Q: What does HSE06 give for lutetium digermanate (Lu$_{2}$Ge$_{2}$O$_{7}$) (C2/m)?
A: The volume is 13.7 Å³ per atom.
When Lu2Ge2O7 (P41212) is measured, the volume is 12.57 Å³/atom (diffraction).

Task: estimate the r2SCAN result for the (103) face of SrCu$_{6}$As$_{4}$ (I4/mmm).
Answer: surface energy 0.59 J/m²

Q: What does HSE06 give for ScAgZn2 (F-43m)?
A: The lowest optical phonon at the zone centre (negative if imaginary) is 115.7 cm⁻¹.

Task: estimate the HSE06 result for IrPt (I4$_{1}$/amd) (remark: doubtful: it includes the strain energy of another functional's geometry).
Answer: formation energy 0.07 eV per atom

Task: estimate the r2SCAN result for Hf3Fe2In3 (P-62m).
Answer: magnetic moment 0.31 μB per atom

Q: What does r2SCAN give for Sr2MgPd4Al3 (P-4m2)?
A: The shear modulus is 24.0 GPa, the Young's modulus is 65.4 GPa, the Poisson ratio is 0.36, the density is 5.71 g/cm³, the hydrostatic bulk modulus is 78.6 GPa and the universal anisotropy index is 0.44.

Q: What does r2SCAN+rVV10 give for Bi4As3Se (Pm)?
A: The density is 8.54 g/cm³, the energy above competing phases is 57 meV/atom, the cohesive energy is 2.81 eV/atom and the states at Fermi level is 0.36 per eV per atom.

Task: estimate the PBEsol result for stannite Cu$_{2}$HgSnS$_{4}$ (-1% uniaxial strain along [110]).
Answer: lowest optical phonon at the zone centre (negative if imaginary) 44.69 cm⁻¹